| formula | space group | system | theory | remark | result | lab value |
|---|---|---|---|---|---|---|
| Na2LiGaF6 | P2_1/c, #14 | - | DFT (r2SCAN) | - | nearest neighbours (Ga–F) 1.89 Å; nearest neighbours (Li–F) 2.02 Å; nearest neighbours (Na–F) 2.27 Å | - |
| V3Cu2 | I4/mmm, #139 | at 6 GPa | DFT (LDA) | - | volume 11.7 Å³ per atom | - |
| ScBe5 | P6/mmm, #191 | - | DFT (r2SCAN) | - | rms displacement along one axis at 298 K (Sc) 0.067 Å; rms displacement along one axis at 298 K (Be) 0.077 Å | - |
| WN2 | Fd-3m, #227 | - | DFT (r2SCAN) | - | mean longitudinal polar phonon 133 meV | - |
| Ba2ZrO2Se2 | I4/mmm, #139 | on the lattice of Sr2ZrO2Se2 | hybrid DFT (HSE06) | - | calculated smallest direct gap 2.360 eV; shear modulus (Hill average) 52.17 GPa; Young's modulus (Hill average) 134.0 GPa; elastic constant C11 228.8 GPa; elastic constant C12 121.9 GPa; elastic constant C13 37.46 GPa | - |
| CaY2O4 | Fd-3m, #227 | - | hybrid DFT (HSE06) | - | least vertical distance from the electrons' band to the next, near its edge, in HSE06, up to 5 eV 0.04 eV | - |
| MnNiRh6 | P4/mmm | - | DFT (r2SCAN) | - | electrons per atom (filled shells, Mn 3d) 5.5; band centre from the Fermi level (filled shells, Mn 3d) -3.02 eV; electrons per atom (filled shells, Ni 3d) 8.7; band centre from the Fermi level (filled shells, Ni 3d) -2.29 eV; electrons per atom (filled shells, Rh 4d) 8.2; band centre from the Fermi level (filled shells, Rh 4d) -2.95 eV | - |
| LiCSO3F3 | P2_1/c, #14 | - | hybrid DFT (HSE06) | - | calculated band gap 8.66 eV | - |
| Y2AlSn | P2_1/m, #11 | - | DFT (r2SCAN) | - | wavelength (dip in reflectance) 440 nm; reflectance (dip in reflectance) 39 % | - |
| Zr3IrPd2 | Cmmm, #65 | - | DFT (r2SCAN) | - | bulk modulus 158 GPa | - |
| CrOCl | - | 2D sheet, +0.5% uniaxial strain in its plane, at right angles to a shortest lattice vector | PBEsol+U | - | largest spin moment on one atom 3.057 μB; energy relative to the unstrained cell 0.242 meV/atom; uniaxial stress, positive in tension 0.896 N/m | - |
| BiMnTeO6 | P21/c | - | r2SCAN+U | - | formation energy -1.53 eV per atom | - |
| Zr4NiGe | I422, #97 | - | DFT (r2SCAN) | - | calculated band gap 0.00 eV | - |
| Ta3Nb4Co6 | R-3m, #166 | -0.75% biaxial strain in the (0001) plane | MACE-MPA-0 (machine-learned potential) | - | energy relative to the unstrained cell 1.980 meV/atom; mean in-plane stress, positive in tension -2.946 GPa | - |
| BaAu4As3 | P4/mmm, #123 | - | DFT (r2SCAN) | - | volume 22.1 Å³ per atom | - |
| BaHfSeS2 | Pnma | - | DFT (r2SCAN) | - | magnetic moment 0.00 μB per atom | - |
| Ru2FeNiAl4 | P4mm, #99 | - | PET-OMat-S (machine-learned potential) | - | formation energy -0.57 eV per atom | - |
| VW3Se8 | P-6m2, #187 | at 300 K | r2SCAN+rVV10 | - | frequency below which heat is carried (50%) 69 cm-1; frequency below which heat is carried (90%) 109 cm-1 | - |
| CaMg3SiN4 | I4_1/a, #88 | Si-on-Mg antisite (Si_Mg), site 16f at 0.03 0.09 0.56, in the growth that favours it most | r2SCAN with HSE06 band edges | further charges may be stable | formation energy with Fermi level in mid gap 0.25 eV | - |
| Mn2NiPd8 | C2/m, #12 | - | DFT (r2SCAN) | - | nearest neighbours (Mn–Pd) 2.66 Å; nearest neighbours (Ni–Pd) 2.67 Å | - |
| TiNb3O6 | R-3, #148 | S-for-O substitution (S_O), site 18f at 0.03 0.21 0.67, in the growth that favours it most | r2SCAN with HSE06 band edges | - | formation energy with Fermi level at valence band top (charge 0) 1.68 eV | - |
| Cd3Te2Se | Cc, #9 | Sb-for-Cd substitution (Sb_Cd) | the study of a defect in HSE06 (with r2SCAN+rVV10's lattice and size correction) | - | defect's donor level by HSE06, below the conduction-band bottom 0.06 eV; defect's deepest level by HSE06, from the nearer band edge 0.06 eV | - |
| cubic BAs | F-43m, #216 | at 300 K | DFT (r2SCAN) | - | lattice thermal conductivity 1400 W/(m K); isotopically pure lattice thermal conductivity 1700 W/(m K); lattice thermal conductivity in 100 nm grains 110 W/(m K); lattice thermal diffusivity 680 mm²/s; isochoric heat capacity 2.07 MJ/(m³ K); heat capacity weighted anharmonic linewidth percent of frequency 0.028 | thermal conductivity = 1300 W/(m K) (cubic) |
| Ga3Am(BO3)4 | C2, #5 | - | DFT (r2SCAN) | - | energy above hull 10 meV/atom; cohesive energy 5.99 eV/atom; density 5.84 g/cm³; formation energy with spin-orbit coupling -2.517 eV/atom | - |
| KNaTiF6 | P312, #149 | +1% biaxial strain in the (10-10) plane | r2SCAN+D3(BJ) | - | mean electronic relative permittivity 1.955; long-wavelength refractive index (mean over directions) 1.398 | - |
| Sn9Si7 | P3m1 | +0.75% biaxial strain in the (0001) plane | TASK | - | density of states within about 0.4 eV of the Fermi level 0.101 states/eV per atom | - |
| Na6CdGe2 | C2/m | neutral Na-on-Cd antisite, 36-atom cell | DFT (r2SCAN) | - | largest shift of a host atom 0.243 Å | - |
| Ba3O2S | P-3m1, #164 | - | DFT (r2SCAN) | - | bulk modulus 61 GPa | - |
| Sr3NdGe4O12 | Im-3m | - | r2SCAN+rVV10 | - | width of the clear window above the lowest plasmon 4.40 eV; width of the hyperbolic range of photon energy 0.00 eV; chroma C* 21; lightness L* 17; redness a* -4; yellowness b* -20 | - |
| ilmenite-type TiSnO3 | R-3, #148 | - | r2SCAN+rVV10 | - | calculated band gap 1.23 eV | band gap = 1.82 eV (powder, diffuse reflectance) |
| CaLaGa4 | F-43m, #216 | on the lattice of CaLaAl4 | DFT (r2SCAN) | - | density of states within about 0.2 eV of the Fermi level 0.550 states/eV per atom | - |
| BaCuSbTe3 | P21/m | - | r2SCAN+rVV10 | - | electron effective mass 0.27 electron masses | - |